Within r2SCAN+rVV10, Mg(0001)/NbN(001) is found to have a work of separation (WoS) of 1.44 J/m², a work of adhesion (capped at twice the metal surface energy) of 1.33 J/m², a Young's contact angle of 0 ° and an interfacial separation of 2.04 Å.
Within r2SCAN+rVV10, Tm3Sb (P4_2/n) is found to have a Tm 5d partial density of states at the Fermi level per eV per Tm atom of 0.89, a Sb 5s partial density of states at the Fermi level per eV per Sb atom of 0.013 and a Sb 5p partial density of states at the Fermi level per eV per Sb atom of 0.11.
Within MEAM (force field), Co3Ni (P63/mmc) (-1.6% uniaxial strain along [1-100]) is found to have a volume of 11.0 A^3/atom.
Within SCAN+rVV10, CuZr2Sb3 (P-4m2) is found to have a volume of 21.6 A^3/atom. When it is measured, the volume is 22.51 Å³/atom (diffraction).
Within r2SCAN meta-GGA, CuAl3P2Se2 (P-4m2) (at 600 K) is found to have a lattice contribution to the thermal conductivity along a within one grain of size 100 nm of 3.5 W/(m K), a lattice thermal conductivity κL of an individual 100 nm crystallite along the b axis of 3.5 W/(m K) and a κL along c in a single 100 nm grain of 1.0 W/(m K).
Within r2SCAN meta-GGA, LaCu4P3 (P4/mmm) is found to have an unscreened free-electron (Drude) plasma energy of 4.25 eV, a lowest principal unscreened plasma frequency of 4.11 eV, a lowest volume plasmon energy Ep of 15.88 eV, a Q_LSP (−ε′/ε″) at 633 nm of 0.35, a total solar absorptance of an opaque surface of 47 % and a luminous transmittance of a 10 nm thick film of 53 %.
Within HSE06 hybrid DFT, SiC2N4 (Pn-3m) (3 GPa) is found to have a theoretical band gap of 5.56 eV.
LaNb2O6Cl (Pnma) was studied in r2SCAN meta-GGA, where its G-modulus equals 63.3 GPa, its elastic modulus (E) equals 160 GPa, its Poisson's ratio σ equals 0.26, its volumetric mass density equals 5.03 g/cm^3, its K equals 111 GPa and its universal anisotropy factor AU equals 1.0.
Within r2SCAN meta-GGA, Zr2MoGa2 (P4/mbm) is found to have a Zr 4d orbital occupancy per atom of 3.0, a band center ε_4d − EF of occupied Zr states of -1.57 eV, a Mo 4d orbital occupancy per atom of 5.2, a band center ε_4d − EF of occupied Mo states of -1.21 eV, a Ga 4s orbital occupancy per atom of 1.1 and a band center ε_4s − EF of occupied Ga states of -6.56 eV.
Within r2SCAN+U, Li2V6O13 (C2/m) is found to have a bandwidth of hyperbolic dispersion of 0.22 eV and an average imaginary part of the interband relative permittivity (800–2500 nm) of 3.3.
Within r2SCAN meta-GGA, the 99Ru Mössbauer resonance in Fe2RuGe (Pmmm) is found to have an isomer shift at Ru nuclei with respect to a metallic Ru absorber of -0.38 mm/s, an e²qQ for Ru of -0.38 mm/s, an electric field gradient Vzz at Ru of -4.89 ×10²¹ V/m² and an EFG asymmetry parameter η at the Ru site of 0.66.
Sr2ZnIrO6 (P-1) was studied in r2SCAN meta-GGA (remark: without LO-TO splitting), where its highest Γ-point phonon frequency equals 761 cm-1.
K9Y3Si12O32F2 (P-1) was studied in r2SCAN meta-GGA, where its 11 component of the elastic stiffness tensor in Voigt notation equals 112 GPa, its 12 component of the elastic stiffness tensor in Voigt notation equals 29.1 GPa, its 13 component of the elastic stiffness tensor in Voigt notation equals 32.7 GPa, its 22 component of the elastic stiffness tensor in Voigt notation equals 108 GPa, its 23 component of the elastic stiffness tensor in Voigt notation equals 42.8 GPa and its 33 component of the elastic stiffness tensor in Voigt notation equals 111 GPa.
Within r2SCAN+D3(BJ), KGaGeS4 (I-4) (remark: doubtful) is found to have a me* of 0.50 m_0.
Within r2SCAN+rVV10, Rb4OI2 (I4/mmm) is found to have an E_above_hull of 0.0 meV/atom, a crystal binding energy relative to isolated atoms of 2.79 eV per atom, a volumetric mass density of 3.73 g/cm^3 and an E_form (SOC) of -1.489 eV per atom.
Ni2Al5 (C2/c) was studied in r2SCAN meta-GGA, where its unscreened free-electron (Drude) plasma energy equals 4.39 eV, its lowest principal unscreened plasma frequency equals 3.73 eV, its lowest volume plasmon energy Ep equals 17.34 eV, its Q_LSP (−ε′/ε″) at 633 nm equals 0.02, its total solar absorptance of an opaque surface equals 36 % and its luminous transmittance of a 10 nm thick film equals 13 %.
Pnma Ni3B(001)/P2_1/c Ba3P14(010) was studied in r2SCAN+rVV10 with HSE06 band edges (remark: this method failed a lab check: a barrier's change between two metals on one substrate), where its Schottky barrier to the conduction band equals 1.20 eV and its Schottky barrier to the valence band equals 1.23 eV.
F-43m CdTe(110) on P63/mmc InGaO3(10-12) was studied in r2SCAN+rVV10, where its work of interfacial separation equals 0.626 J/m², its shortest film–substrate distance equals 2.18 Å and its interface dipole equals -0.792 eV.
A dilute calcium-on-magnesium substitution (Ca_{Mg}) in hexagonal magnesium diboride was studied in r2SCAN meta-GGA, where its solution energy referenced to the solute chemical potential at saturation equals 2.03 eV and its ΔV equals 7.4 Å³ per solute atom.
Within SevenNet-l3i5 (machine-learned potential), Gd4PtHg2Ga (Pmmm) (uniaxial ε_[010] = -2.25%, ε⊥ = 0) is found to have a minimum optical phonon frequency ω_min at the Γ point (imaginary modes negative) of 17.24 cm-1.
Ba2Cu(PO4)2 (C2/m) was studied in r2SCAN meta-GGA, where its Ba 5p orbital occupancy per atom equals 5.9, its normalized first moment of the occupied Ba 5p projected density of states about the VBM equals -10.52 eV, its Cu 3d orbital occupancy per atom equals 9.2, its normalized first moment of the occupied Cu 3d projected density of states about the VBM equals -1.96 eV, its P 3p orbital occupancy per atom equals 1.1 and its normalized first moment of the occupied P 3p projected density of states about the VBM equals -5.12 eV.
Zn2Si2P2SbAs (C2) was studied in DFT (PBEsol) (remark: doubtful), where its me* equals 0.22 m_0.
Within HSE06 hybrid DFT, a carbon-on-silicon substitution (C_{Si}) in beta-trisilicon tetranitride is found to have a spin magnetic moment in the +1 charge state of 1 μB, a spin magnetic moment in the 0 charge state of 0 μB and a spin magnetic moment in the -2 charge state of 0 μB.
Within r2SCAN meta-GGA, Na5Sm4Si4O16F (I-4) is found to have a max. polar LO freq. of 1034 cm-1.